r2SCAN run on In5ZrO6(OH)6 [P1] finished: average volume per atom = 10.3 Å^3/atom
SevenNet-0 (machine-learned potential) run on CaNi5 [P6/mmm] finished: average volume per atom = 13.6 Å^3/atom
r2SCAN run on Sc6CuC4 [Cmcm] finished: average volume per atom = 15.0 Å^3/atom
PBEsol run on BP (boron phosphide) [P63/mmc], at 2 GPa finished: average volume per atom = 10.0 Å^3/atom [observed: BP (F-43m) at ambient pressure: volume 11.77 Å³/atom (diffraction)]
r2SCAN run on HfZr9Zn2 [P4/mmm] finished: average volume per atom = 21.4 Å^3/atom
r2SCAN run on Tl2Mn2O7 [Fd-3m] finished: average volume per atom = 11.0 Å^3/atom
BEEF-vdW run on Ag2SiS3 [Cc], at 8 GPa finished: average volume per atom = 18.6 Å^3/atom
GAM run on Hg3ZnTe4 [I-42m] finished: average volume per atom = 37.3 Å^3/atom
r2SCAN run on Ba4RuIr2O10 [Cmc21] finished: average volume per atom = 14.9 Å^3/atom
MS2 run on Rb4SSe [P4/mmm] finished: average volume per atom = 41.2 Å^3/atom
HSE06 run on NbMoSi [P-62m] finished: average volume per atom = 15.2 Å^3/atom
r2SCAN run on BaCN2 [R3c] finished: average volume per atom = 19.8 Å^3/atom
r2SCAN+rVV10 run on Sr2SnO4 (strontium orthostannate) [Cmce] finished: average volume per atom = 14.7 Å^3/atom
r2SCAN+rVV10 run on C10H10Br2Cl4CuN2 [P-1] finished: average volume per atom = 13.5 Å^3/atom
r2SCAN+rVV10 run on ErY3Cu4Ge4 [P63mc] finished: average volume per atom = 18.6 Å^3/atom
r2SCAN run on Rb2TeOF4 [Cmcm] finished: average volume per atom = 19.2 Å^3/atom